Simulation summary

Within r2SCAN+U, MoSbO4 (Cc) is found to have a calculated band gap of 0.38 eV. Hg3SeS2 (Cc, no. 9) was studied in HSE06, where its calculated band gap equals 0.14 eV. Within HSE06, NaSrInF6 (P312) is found to have a calculated band gap of 7.78 eV. AlB (R3m) was studied in r2SCAN, where its calculated band gap equals 0.00 eV. Within r2SCAN, ScWMo2 (P4/nmm, no. 129) is found to have a calculated band gap of 0.00 eV. Mg2PtAu6 (C2/m, no. 12) was studied in r2SCAN, where its calculated band gap equals 0.00 eV. Within HSE06, C13H15NOS2 (P21, no. 4) is found to have a calculated band gap of 3.85 eV. Within HSE06, BaCuScTe2S (Cmcm, no. 63) is found to have a calculated band gap of 1.02 eV. Within HSE06, weberite Ca2Sb2O7 is found to have a calculated band gap of 3.85 eV. In experiments on it, the band gap is 3.6 eV (powder). ilmenite MgSnO3 was studied in PBE0, where its calculated band gap equals 5.32 eV. As measured, MgSnO3 (phase not stated) has an optical gap of 3.38 eV (film, direct allowed, spray-deposited from 1:1 Mg:Sn solution, annealed at 500 C, Tauc plot). Within r2SCAN, Sc2CuGa2 (P4/mbm, no. 127) is found to have a calculated band gap of 0.00 eV. BaPd2 (P6/mmm, no. 191) was studied in optB88-vdW, where its calculated band gap equals 0.00 eV. Ti2Mo (I4/mmm, no. 139) was studied in HSE06, where its calculated band gap equals 0.00 eV. Within HSE06, the (001) surface plane of In2Se (Cmcm, no. 63) (15.0 Å thick layer) is found to have a calculated band gap of 0.00 eV. MgHgF4 (P21/c, no. 14) was studied in DD-r2SCANH with spin-orbit coupling, where its calculated band gap equals 6.64 eV. Within LDA, Na2BeGeP2 (P3m1, no. 156) is found to have a calculated band gap of 1.12 eV. Within PBE0-1/3, Pb5CdSe6 (P-3m1, no. 164) (P = 2 GPa) is found to have a calculated band gap of 1.63 eV. SbBr5Cl6 (P-1) was studied in r2SCAN+rVV10, where its calculated band gap equals 1.64 eV. Within HSE06, ZrTiTe3 (Cmc21, no. 36) is found to have a calculated band gap of 0.12 eV. In4BSb5 (Imm2, no. 44) ((001) biaxial strain, ε = -0.5%) was studied in PBEsol, where its calculated band gap equals 0.00 eV. Within r2SCAN+D3(BJ), C10H8Cl2AgI2N2 (P-1, no. 2) ((001) biaxial strain, ε = -2.4%) is found to have a calculated band gap of 0.00 eV. Within HSE06, K2PtTeS (Imm2, no. 44) is found to have a calculated band gap of 1.95 eV. Within MN15-L, VMnGa (I4mm) (-0.75% uniaxial strain along [001]) is found to have a calculated band gap of 0.00 eV. Cu2ZnGeSTe3 (Cm, no. 8) ((001) biaxial strain, ε = +1.2%) was studied in HSE06 (remark: doubtful), where its calculated band gap equals 0.48 eV. FeAuSb4 (P2/m, no. 10) was studied in AM05+SOC, where its calculated band gap equals 0.00 eV. La9Ru2Ir4 (P-3c1) was studied in r2SCAN, where its calculated band gap equals 0.00 eV. Within r2SCAN+SOC, HfAlSi (Fdd2, no. 43) is found to have a calculated band gap of 0.00 eV. Within r2SCAN+U, Li2Cu2O(SO4)2 (P42/m, no. 84) is found to have a calculated band gap of 2.08 eV. Ti2NiOsSb2 (I-42d, no. 122) was studied in HSE06, where its calculated band gap equals 0.84 eV. Ga2Te5 (I4/m) was studied in HSE06, where its calculated band gap equals 1.52 eV. Experiment gives Ga2Te5 (I4/m) a smallest direct gap of 1.36 eV (film, optical absorption corrected for scattering). Within HSE06, SrAt2·2H2O (C2/c, no. 15) is found to have a calculated band gap of 2.98 eV. W2Co2NiRh (C2) (-0.8% biaxial strain in the (001) plane) was studied in HSE06, where its calculated band gap equals 0.00 eV.